Simulation summary

Ag2BeSnSe4 (space group I-42m), holes | r2SCAN + spin-orbit coupling (remark: The undoped crystal's own electrons and holes change the coefficient by 10 μV/K or more up to 10¹⁸ per cm³ at 300 K, up to 10¹⁹ at 600 K and up to 10²⁰ at 900 K, and the second set's often at heavier doping and lower temperature too. Those values, of which some even have their sign reversed, hang on the gap, and on giving electrons and holes the same relaxation time. r2SCAN usually makes a gap too narrow. HSE06 gives these bands a gap of 0.64 eV) | maximum S²σ/τ at 300 K for abs(S) ≥ 100 μV/K: 16 ×10¹⁰ W/(m K² s)
rhombohedral Ta2Nb5Co6 (space group #166) | r²SCAN | mean Bader basin volume V_Bader of Ta: 15.7 Å3 | mean Bader basin volume V_Bader of Nb: 14.8 Å3 | mean Bader basin volume V_Bader of Co: 13.4 Å3
1T-TiSe2 | rev-vdW-DF2 | average volume per atom: 21.4 A^3/atom [experiment: volume = 21.80 Å³/atom (diffraction)]
orthorhombic EuMg11Si12O36 (space group #25) | r²SCAN | bulk elastic modulus: 216 GPa
Hg7S3Te4 (space group R3m) | BEEF-vdW (remark: doubtful: it includes the strain energy of another functional's geometry) | formation enthalpy: 0.01 eV/atom
tetragonal YbPd2As2 (space group #139) | HSE | calculated band gap: 0.00 eV
orthorhombic CaCuScTeS2 (space group #63) | r²SCAN | ΔE_hull: 92 meV atom⁻¹ | cohesive energy (E_coh): 4.61 eV/atom | crystallographic density Dx: 4.16 g/cm^3 | spin-orbit-corrected formation energy per atom: -1.572 eV/atom
monoclinic In4N2PSb (space group #8) | r²SCAN | DOS within ~0.2 eV of EF: 0.159 states/eV per atom
P4/nmm BiOF(001) on P-4m2 AlInAs2(001) [zincblende (100)] | r2SCAN+rVV10 | ideal work of separation (W_sep): 0.45 J m-2 | d_min (film–substrate): 2.31 angstrom | interface dipole: -0.67 eV
orthorhombic Cu5Al2 (space group #66) | r²SCAN | interband part of Im ε(ω) at a photon energy of 0.5 eV: 63 | interband part of Im ε(ω) at a photon energy of 0.75 eV: 28 | interband part of Im ε(ω) at a photon energy of 1 eV: 17 | interband part of Im ε(ω) at a photon energy of 1.25 eV: 9.5 | interband part of Im ε(ω) at a photon energy of 1.5 eV: 8.0 | interband part of Im ε(ω) at a photon energy of 2 eV: 8.4
(110)-oriented orthorhombic HgZn3Se4 surface (space group #31), HgSe termination above ZnSe, from the bulk band edges | HSE | surface electron affinity (EA): 4.34 eV
WTe2 (space group P-6m2) | r2SCAN+rVV10 and r2SCAN | electron Fröhlich coupling constant: 0.050 | electron polaron binding energy Ep: 1.3 meV | electron polaron effective mass: 0.48 m0 | Fröhlich coupling constant α for holes: 0.055 | Eb (hole polaron): 1.4 meV | polaron mass for holes: 0.53 m0
hexagonal MoVSe4 (space group #187) | BEEF-vdW | formation enthalpy: -0.65 eV/atom
monoclinic LuBiO4 (space group #14) | r²SCAN | principal component of the electric field gradient at the lutetium site: -13.5 ×10²¹ V/m² | EFG asymmetry (Lu): 0.82 | Lu quadrupolar coupling magnitude: 1141 MHz | max. NQR freq. (Lu): 227 MHz | principal component of the electric field gradient at the bismuth site: 13.3 ×10²¹ V/m² | EFG asymmetry (Bi): 0.38
tetragonal Sc2IrGa2 (space group #127) | r²SCAN | average interband contribution to Im(ε) in the 800–2500 nm range: 27
cubic Sr2LuAsO6 (space group #225) | BLYP | average high-frequency dielectric constant: 4.174 | mean long-wavelength refractive index: 2.043 | optical anisotropy Δn (ne − no): 0.000